Mo5Nb2Ta (#139) by r2SCAN+SOC => volume 16.4 Å³ per atom
CuO3Ta (#2) by DFT-r2SCAN => density 6.47 g/cm³, cohesive energy 6.30 eV/atom
InO6Sr2Ta (#12), In-site Mg (Mg_{In}), in the growth that favours it most by r2SCAN with HSE06 band edges (remark: further charges may be stable) => formation energy with Fermi level at valence band top (charge 0) 1.20 eV, formation energy with Fermi level at valence band top (charge -1) 2.16 eV
Sr4CuRh2O9 (C2) by r2SCAN+U => magnetisation 0.16 T, spin polarisation at Fermi level -100 %
AlAu6Ba (#123) by DFT-r2SCAN => reflectance (450 nm) 47 %, reflectance (550 nm) 65 %, reflectance (633 nm) 71 %, reflectance (650 nm) 72 %
Cu2InGaTe4 (I-4) by DFT-HSE06 => computed least direct gap 1.16 eV, computed band gap with spin-orbit coupling 0.90 eV [observed: Cu2InGaTe4 (alloy, I-42d): band gap 1.27 eV (film, optical absorption)]
AgTi (#51) by DFT-HSE06 => net moment 0.75 μB per atom
AsTeTi (#71), (013) facet, outermost layer Te, subsurface Ti, As and Te by DFT-r2SCAN => tensile surface stress averaged over directions 1.2 N/m
AsTeSe (C2/m), (20-1) surface by r2SCAN+rVV10 => surface energy 0.18 J/m²
CrGaPt6 (#123), Ga-site Zn (Zn_{Ga}), 1 in 4 by DFT-PBEsol => substitution energy 0.27 eV
As3La2Ni4Pt (#115) by DFT-r2SCAN => resistivity times mean free path along worst axis 28.3 ×10⁻¹⁶ Ω m²
O6Pb2TiZr (#160), Ti-site As (As_{Ti}), in the growth that favours it most by r2SCAN with HSE06 band edges => formation energy with Fermi level at valence band top (charge -1) 4.19 eV
Mn12O7F17 (P1) by DFT-HSE06 => sizes of the largest moments within atomic spheres (Mn) 4.16 μB
C11H14N2O4 (#2) by r2SCAN+rVV10 => energy above hull 328 meV/atom, cohesive energy 4.65 eV/atom, density 1.47 g/cm³
Cs2InKSb2 (#72) by r2SCAN+rVV10 => distance to the next valence band 0.02 eV
Al5La12Sn (#71) by DFT-r2SCAN => mean Bader charge (La) 0.80 e, mean Bader charge (Al) -1.50 e, mean Bader charge (Sn) -2.07 e